ScBaO₃ (space group Pm3̄m), (221) surface by r²SCAN -> surface energy 0.85 J/m²
PdCoO₂(011̄2) (delafossite structure) with an Os(0001) overlayer by r²SCAN+rVV10 -> reversible work per unit area to separate the interface into two free surfaces 2.45 J/m², work of adhesion W_ad (at most 2γ_metal) 2.45 J/m², Young contact angle θ_Y 109 degrees, metal–substrate distance 1.96 Å
SrIrPt (space group Imma) by r²SCAN -> shear modulus 66.8 GPa, Young's modulus of elasticity 174 GPa, Poisson ratio 0.30, mass per unit volume 13.6 g/cc, modulus of hydrostatic compression 147 GPa, universal elastic anisotropy (A_U) 0.18
Ir₄Si₃Sb (space group Cmc2₁) by a learned potential, on a structure that the potential relaxed and DFT didn't -> volume after relaxation with a machine-learning interatomic potential instead of DFT 15.17 Å3/atom, MLFF formation energy E_form of the MLFF-optimised structure without DFT re-optimisation -0.553 eV per atom, ML-potential decomposition energy (negative if stable, structure relaxed by the potential and not by DFT) 48 meV atom⁻¹
SnPb₄S₅ (space group C2/m) by PET-OMAD-S (machine-learned potential) -> formation energy from the elements -0.53 eV per atom
ordered Sn₀.₅Ge₀.₅Te (space group R3m), temperature: 600, bands: hse06, carriers: electrons, doping: 19 by strained cells' levels (r²SCAN, without spin-orbit coupling) -> deformation potential constant E_1 for electrons 2.8 eV
I4/mmm TiGa3(112) on Pnma YAlO3(001) by r²SCAN+rVV10 -> smallest cross-interface atomic separation 1.96 Å, interface dipole Δ 0.604 eV
Ir₇Ta (space group Fm3̄m) by GFN1-xTB (tight binding) -> G_Hill 154.5 GPa, Young's modulus E in the Hill approximation 380.6 GPa, elastic stiffness c11 414.0 GPa, elastic stiffness c12 147.3 GPa, elastic stiffness c44 170.5 GPa, ν_H 0.231
ZrCa₂O₄ (space group Pbam), H interstitial defect (Hᵢ) by DD-RSH-CAM -> charge-state transition level (1+/1-) referenced to the VBM 4.68 eV, charge-state transition level (1+/1-) under the CBM 2.27 eV
In₃Ni₂Mn (space group P4/mmm) by optPBE-vdW -> average DOS within approximately ±0.4 eV of the Fermi level 0.540 states/eV per atom, largest local magnetic moment (spin contribution) 3.057 Bohr magnetons
Bi₂La₄O₉ (space group P1), missing O atom (v_O), lattice site 1a (0.17 0.6 0.58), growth environment most favourable for its incorporation by r²SCAN with HSE06 band edges -> defect formation energy E^f for a mid-gap Fermi level 0.77 eV
Zn₂Ca₂Ge₃ (space group Cmcm) by r²SCAN -> position of the reflectivity dip 620 nm, dip reflectance 49 %
InCoSc₂ (space group P4/mmm), (100) surface, outermost layer a half-occupied layer of Sc, subsurface CoIn by r²SCAN -> surface energy 1.77 J/m²
ScIrGa2 (space group Cmcm), at 1.5 GPa by LDA -> average DOS within approximately ±0.2 eV of the Fermi level 0.606 states/eV per atom
Cs3Tm11Te18 (space group C2/m) by r²SCAN+rVV10 -> average electron effective mass 0.48 m_0
CuFe₄Hf (space group F4̄3m) by r²SCAN -> average DOS within approximately ±0.2 eV of the Fermi level 0.562 states/eV per atom, spin polarization near the Fermi level -40.73 %, G_Hill 80.17 GPa, Young's modulus E in the Hill approximation 204.8 GPa, elastic stiffness c11 232.0 GPa, elastic stiffness c12 114.2 GPa
ordered Cd₀.₅Mg₀.₅Se₀.₂₅Te₀.₇₅ (space group P3m1) by PET-OMat-S (machine-learned potential) -> lowest zone-center optical phonon frequency (negative if imaginary) 24.45 1/cm
A15 GaMo₃ (space group Pm3̄n) by r²SCAN (remark: metallic, and in good metals electrons carry most of the heat) -> electron thermal conductivity k_e at 300 K (WF law) 29 W/mK, Pugh's ductility index (B/G) 1.92, longitudinal wave speed c_L 6.47 km s⁻¹, S-wave velocity V_S 3.59 km s⁻¹, mean acoustic wave velocity 4.00 km s⁻¹, Debye characteristic temperature 482 K, κ_L,min 1.2 W/mK
AuCuAs₂Te₂ (space group Cc), temperature: 600, bands: hse06, carriers: electrons, doping: 19 by strained cells' stresses (r²SCAN+rVV10) -> longitudinal modulus used as AMSET input 61 GPa
ZrC(001) (rock salt structure) with an AgMg(110) overlayer by r²SCAN+rVV10 -> reversible work per unit area to separate the interface into two free surfaces 1.72 J/m², work of adhesion W_ad (at most 2γ_metal) 1.72 J/m², Young contact angle θ_Y 54.3 degrees, metal–substrate distance 2.47 Å
ZnCu₂La (space group Pnma) by r²SCAN -> ρ × λ (worst axis) 27.4 ×10⁻¹⁶ Ω m²
Fr2RbTaPo4 (space group I-42m) by HSE06 -> calculated band gap E_g 1.83 eV
RbMnZrF7 (space group Cmcm) by r²SCAN+U -> shear modulus 28.8 GPa, Young's modulus of elasticity 75.5 GPa, Poisson ratio 0.31, mass per unit volume 3.99 g/cc, modulus of hydrostatic compression 65.3 GPa, universal elastic anisotropy (A_U) 1.3
Mn₃Nb₃Ge₂Si (space group P6̄2m) by r²SCAN -> K_0 159 GPa
film of MgBr₂(0001) on Si₃Ge(210) [diamond structure (310)] by r²SCAN+rVV10 -> work per unit area to separate the interface into two free surfaces 0.131 J/m², smallest cross-interface atomic separation 3.29 Å, interface dipole Δ -0.250 eV
NiAs-type AlAs (space group P63/mmc), Mg substituting for Al, 1 in 18 by r²SCAN+D3(BJ) (remark: doubtful: it includes the strain energy of another functional's geometry) -> substitution energy -0.27 eV
SrSb₂F₁₂ (space group P1̄), Sb-on-Sr antisite defect (Sb_Sr), defect formation energy minimized over growth conditions by r²SCAN+rVV10 with HSE06 band edges (remark: further charges may be stable) -> ΔE_f(q = +2) with the Fermi energy at the VBM -3.95 eV, ΔE_f(q = +1) with the Fermi energy at the VBM -3.11 eV
ordered Hf₀.₅Ti₀.₅S₁.₅Se₀.₅ (space group P1̄) by HSE06+D3(BJ) (remark: doubtful: a reported test of magnetic order or of stability may not show what is said of it) -> calculated largest gap near E_F 0.642 eV, calculated ε(lowest unoccupied) − ε(highest occupied) 0.642 eV
scheelite-type VScO₄ (space group I4₁/a), element: O by harmonic phonons in HSE06 (as a correction to r²SCAN's) -> HSE06 frequency of the softest zone-centre optic mode (negative when imaginary) 183 1/cm, ω_max(Γ) (HSE06, no LO-TO splitting) 868 1/cm, lowest phonon frequency at cell-doubling wavevectors (HSE06, negative if imaginary) 86 1/cm, minimum phonon frequency ω_min from the HSE06 hybrid functional (negative if imaginary, otherwise 0) 0 1/cm, highest phonon wavenumber from the HSE06 hybrid functional 938 1/cm, HSE06 mean phonon frequency ⟨ω⟩ 407 1/cm; vs experimental value: highest zone-centre phonon = 826.1 cm⁻¹ (powder, Raman)
Sc2Fe12P7 (space group Pm) by r²SCAN -> formation energy from the elements -0.56 eV per atom
w-BN (space group P63mc), +1.12% shear strain between [1-100] and [11-20] by non-SCC DFTB (tight binding) -> lowest zone-center optical phonon frequency (negative if imaginary) 461.5 1/cm
InSb₃S₂Te₄ (space group P1), 2D form, 2-layer by rVV10 -> cleavage energy 0.40 J/m²